Calculated properties

[DFT (r2SCAN)] ordered SrTe0.2S0.8 (I4/mmm, tetragonal): average volume per atom = 29.8 Å3/atom
[DFT (r2SCAN)] Cs2MoO2F4 (Cm, monoclinic): average volume per atom = 19.0 Å3/atom
[hybrid DFT (HSE06)] Ca2MgSi2O7 (P21/c, monoclinic): average volume per atom = 12.6 Å3/atom; vs measured: Ca2MgSi2O7 (P-421m): volume 12.81 Å³/atom (diffraction)
[r2SCAN+D3(BJ)] wurtzite CdTe: average volume per atom = 34.3 Å3/atom; vs measured: CdTe (F-43m): volume 34.01 Å³/atom (diffraction)